DFT results

GaBN2 (P-6m2) | DSH | calculated smallest direct gap 3.947 eV
PbAs<sub>2</sub>O<sub>2</sub>F<sub>8</sub> (P-1, No. 2) | rev-vdW-DF2 | calculated smallest direct gap 3.172 eV
COS (R3m, No. 160) | GW (G₀W₀@r²SCAN) | calculated smallest direct gap 9.090 eV
Ac<sub>2</sub>ZnO<sub>4</sub> (I4/mmm, No. 139), +1% equibiaxial strain in (001) | r²SCAN+SOC | calculated smallest direct gap 3.334 eV
TaInO<sub>3</sub> (C2/m, No. 12) | HISS | calculated smallest direct gap 2.429 eV | reciprocal of the direction-averaged inverse hole effective mass 1.496 m_0
In<sub>4</sub>CuAg<sub>3</sub>Te<sub>8</sub> (P-4, No. 81) | MGGAC | calculated smallest direct gap 1.162 eV
Bi<sub>3</sub>SbV<sub>4</sub>O<sub>16</sub> (P2, No. 3), (100) plane strained biaxially by +1.6%, remaining dimensions unchanged | revM06 | calculated smallest direct gap 4.954 eV
C4H20B4I2N2O6 (P-1), at 3 GPa | rev-vdW-DF2 | calculated smallest direct gap 3.193 eV
Ga<sub>2</sub>CuLiSe<sub>4</sub> (I-42m, No. 121), +1% [100] uniaxial strain | DSH | calculated smallest direct gap 2.114 eV
Ta<sub>3</sub>N<sub>5</sub> (Cmcm, No. 63), +0.5% equibiaxial strain in (100) | hybrid DFT (HSE06) | calculated smallest direct gap 2.451 eV
HfPbGe2O8 (Pmmm) | hybrid DFT (HSE06) | calculated smallest direct gap 2.142 eV
C<sub>4</sub>H<sub>5</sub>BrClN<sub>3</sub> (P-1, No. 2), 1 GPa | rVV10 | calculated smallest direct gap 2.147 eV
NiCaSe<sub>2</sub> (Cmcm, No. 63) | HSEsol (remark: doubtful) | calculated smallest direct gap 0.586 eV
Ga<sub>4</sub>In<sub>3</sub>P<sub>6</sub>As (R3m, No. 160) | evGW0@r²SCAN | calculated smallest direct gap 1.672 eV
SnTe (P63/mmc) | LC-ωPBE (remark: doubtful) | calculated smallest direct gap 4.860 eV [observed: SnTe (NaCl type, Fm-3m): band gap 0.18 eV (300 K)]
BiAgSrBa (F-43m, No. 216) | DFT-PBEsol (remark: doubtful: the gap is so narrow that the bands may be crossed or inverted) | calculated smallest direct gap 0.469 eV
HgYCsBr<sub>6</sub> (P312, No. 149), 1 GPa | DD-r²SCANH | calculated smallest direct gap 4.523 eV
SnCaBa<sub>2</sub>Se<sub>3</sub>S (Pm, No. 6) | optB88-vdW | calculated smallest direct gap 1.909 eV
ZnPb<sub>2</sub>Ge<sub>2</sub>O<sub>7</sub> (P-42<sub>1</sub>m, No. 113) | MVS | calculated smallest direct gap 2.643 eV
Ge<sub>3</sub>SeTe<sub>2</sub> (P3m1, No. 156) | PBE0 | calculated smallest direct gap 1.574 eV
Ca<sub>3</sub>SiO (Imma, No. 74), +0.5% [010] uniaxial strain | hybrid DFT (HSE06) | calculated smallest direct gap 0.594 eV | energy difference ΔE with respect to the unstrained lattice 0.165 meV atom⁻¹ | uniaxial stress (tension positive) 0.598 GPa [observed: unstrained Ca3SiO (Imma): band gap 0.87 eV (powder, diffuse reflectance)]
CaB<sub>2</sub>GeO<sub>6</sub> (R-3, No. 148) | DFT (LDA) | calculated smallest direct gap 4.849 eV
GaIn<sub>3</sub>P<sub>2</sub>As<sub>2</sub> (Amm2, No. 38), shear strain of +1.12% between the [100] and [010] directions | hybrid DFT (HSE06) | calculated smallest direct gap 0.771 eV | energy difference ΔE with respect to the unstrained lattice 0.244 meV atom⁻¹ | shear stress τ 0.272 GPa
Sr<sub>4</sub>Te<sub>3</sub>S (Pm-3m, No. 221), +2% [001] uniaxial strain | DFT (LDA) | calculated smallest direct gap 1.612 eV
Al4N3P (Cm) | WC | calculated smallest direct gap 0.352 eV
Ta<sub>2</sub>NaKO<sub>6</sub> (Amm2, No. 38), +1.5% equibiaxial strain in (001) | DFT-PBEsol | calculated smallest direct gap 2.264 eV
Mg2Pb3S3Se2 (R-3m), +2% biaxial strain in the (10-10) plane, other dimensions held | rev-vdW-DF2 | calculated smallest direct gap 0.926 eV
WSiO<sub>4</sub> (I4<sub>1</sub>md, No. 109), lattice parameters set to RuWO<sub>4</sub> values | HSE12s (remark: doubtful) | calculated smallest direct gap 1.153 eV
C<sub>2</sub>HgN<sub>2</sub> (I-42d, No. 122), 1.5 GPa | HSE06+D3(BJ) | calculated smallest direct gap 6.238 eV
HgLiFrSe<sub>2</sub> (100) (I-4m2, No. 119), thickness t = 6.6 Å | hybrid DFT (HSE06) | calculated smallest direct gap 1.782 eV
YNbO4 (I41/amd) | DFT-PBEsol | calculated smallest direct gap 4.070 eV [observed: YNbO4 (monoclinic fergusonite, C2/c): band gap 4.56 eV (powder, 300 K, diffuse reflectance)]
Ga<sub>4</sub>SrBaO<sub>8</sub> (P-31m, No. 162) | RS-DDH | calculated smallest direct gap 5.810 eV